monoclinic calcium tin oxide (Ca$_2$Sn$_3$O$_8$) [C2/m] by DFT-r2SCAN => highest polar longitudinal frequency 661 cm-1
orthorhombic B19 nitinol by PET-OMAD-S (machine-learned potential) (remark: doubtful: it relaxed to a cell whose proportions differ from the given one's by over 8%) => volume 13.0 Å³/atom [measured: TiNi (P21/m): volume 13.70 Å³/atom (diffraction)]
hexagonal Ti$_3$PN$_2$ [P6$_3$/mmc] by DFT-r2SCAN => absorption of a small sphere in water (400 to 700 nm) 24 μm²/μm³, absorption of a small sphere in water (700 to 1350 nm) 2.8 μm²/μm³
tetragonal titanium germanide (Ti$_2$Ge) [P4/nmm] by DFT-HSE06 => lowest optical phonon at the zone centre (negative if imaginary) 126.7 cm⁻¹
orthorhombic Li$_5$PS$_4$F$_2$ [Amm2] by DFT-r2SCAN => electron density of states mass 1.1 m_e, effective density of conduction states at 300 K 2.8e+19 per cm³, distance to the next conduction band 1.05 eV, hole mass 1.4 m_e, hole density of states mass 2.5 m_e, effective density of valence states at 300 K 1e+20 per cm³
klockmannite copper(II) selenide by DFT-PBEsol => lattice constant a 3.954 Å, lattice constant c 17.175 Å [measured: a = 3.938, c = 17.25 Å (diffraction)]
orthorhombic intermetallic Ti$_5$Ta$_2$Pd [Fmm2] by DFT-r2SCAN => net spin moment (with spin-orbit coupling) 0.27 μB per formula unit
orthorhombic intermetallic Sc$_2$Zn$_7$ [Cmcm] by DFT-r2SCAN => mean Bader basin volume (Sc) 12.0 Å³, mean Bader basin volume (Zn) 16.7 Å³
tetragonal cesium platinum hydride (Cs$_3$PtH$_5$) [P4/mbm], conduction electrons by r2SCAN+SOC => highest power factor over relaxation time (300 K) 8.6 ×10¹⁰ W/(m K² s), highest power factor over relaxation time (600 K) 22 ×10¹⁰ W/(m K² s), highest power factor over relaxation time (900 K) 34 ×10¹⁰ W/(m K² s)
orthorhombic Pu$_3$B$_2$N$_4$ [Immm] by DFT-r2SCAN => cohesive energy 6.00 eV/atom, density 11.97 g/cm³, formation energy with spin-orbit coupling -1.415 eV/atom
rhombohedral calcium tin chloride (Ca$_3$SnCl$_8$) [R-3m] by r2SCAN+rVV10 => mean Bader charge (Ca) 1.60 e, mean Bader charge (Sn) 1.35 e, mean Bader charge (Cl) -0.77 e
monoclinic gallium aluminum nitride (GaAl$_3$N$_4$) [Pm], neutral V$_{\mathrm{N}}$ defect, N-rich growth, Wyckoff site 1b at x = 0.87, y = 0.5, z = 0.83 by DFT-r2SCAN => formation energy 5.21 eV
orthorhombic Fr$_2$Al$_2$As$_2$O$_7$ [Imm2] by DFT-HSE06 => calculated least direct gap 4.82 eV, calculated band gap with spin-orbit coupling 4.75 eV, calculated least direct gap with spin-orbit coupling 4.81 eV
MgIn2SnN4 [I-42m], on the lattice of MgIn2GeN4 by DFT-PBEsol => shear modulus (Hill average) 47.97 GPa, Young's modulus (Hill average) 132.5 GPa, elastic constant C11 227.0 GPa, elastic constant C12 165.4 GPa, elastic constant C13 173.2 GPa
amorphous FeCoB (atomic ratio Fe:Co:B = 71:19:10) by DFT-r2SCAN (remark: a learned potential made the glass) => density 7.717 g/cm³, mean coordination 12.425, mean bond length 2.514 Å, formation energy 0.060 eV/atom
cubic magnesium zirconium oxide (Mg$_6$ZrO$_8$) [Fm-3m], holes by HSE06+SOC => Seebeck coefficient at 600 K (doping 1e+18 per cm³) 853 μV/K, Seebeck coefficient at 600 K (doping 1e+19 per cm³) 655 μV/K, Seebeck coefficient at 600 K (doping 1e+20 per cm³) 456 μV/K, Seebeck coefficient at 600 K (doping 1e+21 per cm³) 258 μV/K
triclinic C$_{16}$H$_{18}$ClN$_3$O [P-1] by r2SCAN+rVV10 => field gradient Vzz (O) -14.6 ×10²¹ V/m², field gradient's asymmetry (O) 0.46, quadrupole coupling size (O) 9.07 MHz, highest NQR line (O) 2.62 MHz, field gradient Vzz (Cl) 34.2 ×10²¹ V/m², field gradient's asymmetry (Cl) 0.09
trigonal tungsten silver telluride (W$_2$AgTe$_4$) [P3m1] by rev-vdW-DF2 => density of states within about 0.2 eV of the Fermi level 0.194 states/eV per atom
rhombohedral intermetallic Ca$_3$Ni$_8$Cu [R-3m] by DFT-r2SCAN => magnetisation 0.19 T, spin polarisation at Fermi level -46 %
monoclinic radium phosphide (RaP$_3$) [C2/m] by r2SCAN+SOC => valence spin splitting 0.00 meV, valence spin splitting coefficient α 0.00 eV Å, conduction spin splitting 0.00 meV, conduction spin splitting coefficient α 0.00 eV Å
V4W3Ru [Pmmm] by DFT-r2SCAN => resistivity times mean free path along worst axis 11.9 ×10⁻¹⁶ Ω m²
rhombohedral MnHf$_4$(PO$_4$)$_6$ [R-3], at T = 300 K by r2SCAN+U => median free path (heat carriers) 10 nm, median speed (heat carriers) 2.6 km/s, median lifetime (heat carriers) 3.7 ps
cubic aluminum arsenide by DFT-r2SCAN => electron effective mass 0.32 m_e [measured: electron mass 0.35 m_e (density-of-states, approximate)]
orthorhombic scandium tungstate, conduction electrons by DFT-HSE06 => Seebeck coefficient at 300 K (doping 1e+18 per cm³) -608 μV/K, Seebeck coefficient at 300 K (doping 1e+19 per cm³) -410 μV/K, Seebeck coefficient at 300 K (doping 1e+20 per cm³) -215 μV/K, Seebeck coefficient at 300 K (doping 1e+21 per cm³) -60 μV/K
AgGaTe2 [P-4m2] by r2SCAN+SOC (remark: The undoped crystal's own electrons and holes change the coefficient by 10 μV/K or more up to 10¹⁹ per cm³ at 300 K, up to 10¹⁹ at 600 K and up to 10²⁰ at 900 K, and the second set's often at heavier doping and lower temperature too. Those values, of which some even have their sign reversed, hang on the gap, and on giving electrons and holes the same relaxation time. r2SCAN usually makes a gap too narrow. HSE06 gives these bands a gap of 0.31 eV) => undoped Seebeck coefficient (a, 300 K) -95 μV/K, undoped Seebeck coefficient (a, 600 K) -104 μV/K, undoped Seebeck coefficient (a, 900 K) -91 μV/K, undoped Seebeck coefficient (c, 300 K) -56 μV/K, undoped Seebeck coefficient (c, 600 K) -88 μV/K, undoped Seebeck coefficient (c, 900 K) -80 μV/K
amorphous Co46Fe29B20Ta5 by DFT-r2SCAN (remark: a learned potential made the glass) => density 8.71 g/cm³
ZnGeP$_2$ (100)/GaP (100) interface, lattice match 2 by DFT-HSE06 (remark: not checked against measurements) => valence offset (film less substrate) 0.08 eV, conduction offset (film less substrate) -0.27 eV
orthorhombic CrBr$_2$F$_2$ [Cmmm] by r2SCAN+U+rVV10 => energy above hull 119 meV/atom, density 4.25 g/cm³
orthorhombic barium tantalum oxide (Ba$_2$Ta$_2$O$_7$) [Imma], conduction electrons by r2SCAN+SOC => Seebeck coefficient at 300 K (doping 1e+18 per cm³) -452 μV/K, Seebeck coefficient at 300 K (doping 1e+19 per cm³) -259 μV/K, Seebeck coefficient at 300 K (doping 1e+20 per cm³) -102 μV/K, Seebeck coefficient at 300 K (doping 1e+21 per cm³) -44 μV/K
YAgSeS [Cmm2] by DFT-r2SCAN => mean on site force constant (Ag) 42 N/m, mean on site force constant (Y) 107 N/m, mean on site force constant (Se) 102 N/m, mean on site force constant (S) 97 N/m
tetragonal intermetallic Ru$_2$GaAl [P4/mmm] by DFT (LDA) => density of states within about 0.2 eV of the Fermi level 0.789 states/eV per atom, mean Fermi velocity 4.735 10⁵ m/s, shear modulus (Hill average) 113.9 GPa, Young's modulus (Hill average) 294.7 GPa, elastic constant C11 355.9 GPa, elastic constant C12 179.9 GPa
orthorhombic magnesium beryllium nickel sulfide (Mg$_5$BeNiS$_8$) [Immm] by DFT-PBEsol (remark: without LO-TO splitting) => highest zone-center phonon 411 cm-1